DFT results

GGA-PBEsol predicts that TaAgInSn in Pmmm, orthorhombic has a lowest optical phonon at the zone centre (negative if imaginary) of 83.22 cm⁻¹.
As measured, SiO2 (P42/mnm) has an optical gap of 8.75 eV (single crystal, 290 K, optical absorption threshold). TPSS gives beta-cristobalite silicon dioxide in I-42d, tetragonal a calculated smallest direct gap of 6.049 eV.
r2SCAN+rVV10 gives Tl2In3At5 in C2/m, monoclinic an electrons per atom (filled shells, Tl 6s) of 2.0, a band centre from the valence band top (filled shells, Tl 6s) of -5.23 eV, an electrons per atom (filled shells, Tl 6p) of 1.0, a band centre from the valence band top (filled shells, Tl 6p) of -3.68 eV, an electrons per atom (filled shells, In 5s) of 1.9 and a band centre from the valence band top (filled shells, In 5s) of -3.53 eV.
r2SCAN meta-GGA predicts that Ni7Pt5 in P2, monoclinic has an electrons per atom (filled shells, Ni 3d) of 8.7, an electrons per atom (filled shells, Pt 5d) of 9.0 and a band centre from the Fermi level (filled shells, Pt 5d) of -3.85 eV.
r2SCAN+rVV10 gives Ag2In in C2/c, monoclinic a density of states within about 0.4 eV of the Fermi level of 0.266 states/eV per atom.
r2SCAN meta-GGA predicts that Sc3CuAl3Sn2 in P-62m, hexagonal has a nearest neighbours (Cu–Al) of 2.57 Å, a nearest neighbours (Sc–Cu) of 2.71 Å and a nearest neighbours (Al–Sn) of 2.81 Å.
r2SCAN meta-GGA gives rubidium metavanadate (RbVO3) in Pbcm, orthorhombic (for T = 300 K) an isochoric heat capacity of 1.86 MJ/(m³ K).
Measurements on KBiSe2 (R-3m) find a volume of 30.22 Å³/atom (298 K, diffraction). DFT-LDA predicts that KBiSe2 in R3m, rhombohedral has a volume of 28.7 Å³/atom.
HSE06 hybrid DFT predicts that Mo migration by the interstitial mechanism in ZnS (zinc-blende, charge +3, unpaired electrons: 3) (remark: this method missed its lab check) has a migration barrier (in all three dimensions) of 1.40 eV.
r2SCAN meta-GGA gives Gd2Ni2O7 in Fd-3m, cubic (remark: the magnetic order is undecided) a largest atomic moment of 6.78 μB, a magnetisation of 0.00 T and a lead of parallel spins over the best other order of -3 meV per magnetic atom.
HSE06 hybrid DFT gives the (10-14) surface of ZnMnO3 in R-3 (ending in O over 2 O, from the bulk band edges) a surface electron affinity of 4.84 eV.
r2SCAN meta-GGA gives the (301) surface of FeSi2 in Pnma (no spin) (remark: may be polar) a surface energy of 2.00 J/m2.
r2SCAN+U gives Mn2O3 in R-3 a mean Bader basin volume (Mn) of 8.2 Å³ and a mean Bader basin volume (O) of 11.2 Å³.
r2SCAN with HSE06 band edges gives an oxygen self-interstitial (O_i) in lithium metaborate (LiBO2) in I-42d, tetragonal (in the growth limit that most favours this defect) a formation energy with Fermi level in mid gap of 4.45 eV.
r2SCAN meta-GGA gives TiPdBi in I4/mmm, tetragonal an interband ε2 (3 eV) of 14 and an interband ε2 (5 eV) of 10.
r2SCAN meta-GGA predicts that tetragonal tungsten disilicide in I4/mmm, tetragonal has an absorption of a small sphere in water (400 to 700 nm) of 3.2 μm²/μm³ and an absorption of a small sphere in water (700 to 1350 nm) of 1.2 μm²/μm³.
When GeSb4Te7 (P-3m1) is measured, the density is 6.503 g/cm³ (trigonal, calculated from lattice parameters). r2SCAN+rVV10 gives hexagonal GST-147 a shear modulus of 22.6 GPa, a Young's modulus of 55.4 GPa, a Poisson ratio of 0.22, a density of 6.35 g/cm³, a hydrostatic bulk modulus of 31.3 GPa and a universal anisotropy index of 1.5.
HSE06 hybrid DFT predicts that TiZrVS6 in P3m1, trigonal (same cell size and shape as HfZrVS6) has a calculated band gap of 0.21 eV.
r2SCAN+U+rVV10 predicts that CsNa2TiBr6 in P1, triclinic has an effective density of valence states at 300 K of 3.7e+20 per cm³, a distance to the next valence band of its spin of 0.85 eV and a distance to the valence top of the other spin of 0.94 eV.
r2SCAN meta-GGA gives Li6V2O7 in P-1, triclinic a share of the positive part of the expansion at 300 K that modes with a negative Grüneisen parameter cancel, by r2SCAN of 0.00 %, a mean linear thermal expansion at 300 K in the full quasi-harmonic approximation by r2SCAN of 17.9 10⁻⁶/K and an adiabatic warming under pressure at 300 K by r2SCAN of 4.38 K/GPa.
r2SCAN+rVV10 predicts that BaCdIn2Cl6 in R-3 has an energy above hull of 83 meV/atom, a cohesive energy of 3.34 eV/atom and a density of 3.71 g/cm³.
r2SCAN meta-GGA predicts that Mo2Ru3 in P3m1 (at 8 GPa) has a density of states within about 0.2 eV of the Fermi level of 0.855 states/eV per atom.
DFT-LDA gives RuIrO4 in Pmn21, orthorhombic an elastic Debye temperature of 496.5 K.
r2SCAN meta-GGA gives Ir2AgRu4 in Imm2, orthorhombic (at 6 GPa) a density of states within about 0.2 eV of the Fermi level of 0.933 states/eV per atom.
r2SCAN meta-GGA gives RbSc3F10 in Pmma, orthorhombic an elastic constant (C11) of 123 GPa, an elastic constant (C12) of -4.9 GPa, an elastic constant (C13) of -21.3 GPa, an elastic constant (C22) of 190 GPa, an elastic constant (C23) of 47.9 GPa and an elastic constant (C33) of 92.2 GPa.
r2SCAN meta-GGA predicts that Zr5Sn4 in P63/mcm has a mean Bader basin volume (Zr) of 17.3 Å³ and a mean Bader basin volume (Sn) of 28.6 Å³.
r2SCAN+rVV10 gives KGe3As3 in Pnma a rms displacement at 298 K (K, a) of 0.197 Å, a rms displacement at 298 K (K, b) of 0.147 Å, a rms displacement at 298 K (K, c) of 0.154 Å, a rms displacement at 298 K (Ge, a) of 0.117 Å, a rms displacement at 298 K (Ge, b) of 0.098 Å and a rms displacement at 298 K (Ge, c) of 0.125 Å.
r2SCAN+rVV10 and r2SCAN gives Pb(OH)Cl in C2/m an electron Frohlich coupling of 2.69, an electron polaron binding of 85 meV, an electron polaron mass of 0.77 m_e, a hole Frohlich coupling of 5.08, a hole polaron binding of 169 meV and a mean longitudinal polar phonon of 30 meV.
HSE06 with spin–orbit coupling predicts that thallium bismuth telluride (TlBiTe2) in R-3m, rhombohedral has a undoped Seebeck coefficient (a, 300 K) of 36 μV/K, a undoped Seebeck coefficient (a, 600 K) of 10 μV/K, a undoped Seebeck coefficient (a, 900 K) of -2 μV/K, a undoped Seebeck coefficient (c, 300 K) of 119 μV/K, a undoped Seebeck coefficient (c, 600 K) of 11 μV/K and a undoped Seebeck coefficient (c, 900 K) of -6 μV/K.
r2SCAN meta-GGA predicts that NaVN2 in I-42d, tetragonal has a volume of 13.4 Å³/atom.
HSE06 hybrid DFT predicts that cadmium selenite (CdSeO3) in Pnma, orthorhombic has a calculated band gap of 4.70 eV.
rev-vdW-DF2 gives Bi2In2Te5 in P-3m1, trigonal a depth of a free layer's highest filled level below the vacuum's of 4.79 eV, a step in the vacuum level across a free layer of 0.00 eV, a calculated excess of a free layer's band gap over the crystal's of 0.00 eV and a net moment of a free layer of 0 μB per nm².